Computed values

CaO6PbTi2 [Pmm2, no. 25]; DD-RSH-CAM; computed lowest direct bandgap: 5.249 eV
defect chalcopyrite CdGa2S4; GGA-PBEsol; computed lowest direct bandgap: 2.157 eV [observed: smallest direct gap = 3.25 eV (thiogallate, 300 K, forbidden transition, optical)]
ordered Ba0.5Sr0.5PbTe2 [P2/m, no. 10]; HSE; computed lowest direct bandgap: 2.149 eV
SnZrBr6 [C2/m], sheet, 1 layer; LDA; computed lowest direct bandgap: 1.897 eV
MgSnZn2O4 [Cm], (010) surface, 8.4 Å film; r²SCAN (remark: doubtful: the cells may differ in a second way, such as a distortion that only some of them made, so their differences needn't come from the stated change); computed lowest direct bandgap: 1.471 eV
C18H14N2S4 [P21/c, no. 14], +1% (100) biaxial strain, out-of-plane dimension fixed; HSE06+D3(BJ); computed lowest direct bandgap: 3.173 eV; E_strain: 0.180 meV atom⁻¹; average in-plane normal stress (+ tensile, − compressive): 0.232 GPa
CdO6TiW [P-31c, no. 163]; HSE; computed lowest direct bandgap: 4.168 eV
wurtzite ZnTe [P63mc], +3.38% shear strain between [0001] and [1-100]; LDA; computed lowest direct bandgap: 0.996 eV [observed: ZnTe (P63mc): band gap = 2.3 eV (nanostructure, micro-photoluminescence of single nanowires at room temperature)]
(100)-oriented MgSiSr surface [Pnma, no. 62], 7.7-Å-thick slab; HSE12s; computed lowest direct bandgap: 0.345 eV
MgCd2HgS4 [I-42m], -0.5% biaxial strain in the (001) plane; HSE; computed lowest direct bandgap: 2.200 eV
A-type Y2O3 [P-3m1], +2.4% biaxial strain in the (0001) plane; LDA; computed lowest direct bandgap: 4.354 eV [observed: unstrained Y2O3 (cubic, Ia-3): band gap = 5.6 eV]
Ruddlesden-Popper Sr2SnO4 [I4/mmm], at 6 GPa; r²SCANh; computed lowest direct bandgap: 5.253 eV [observed: Sr2SnO4 (Cmce) at ambient pressure: optical gap = 4.6 eV (roughly, at an unstated temperature, by optical absorption)]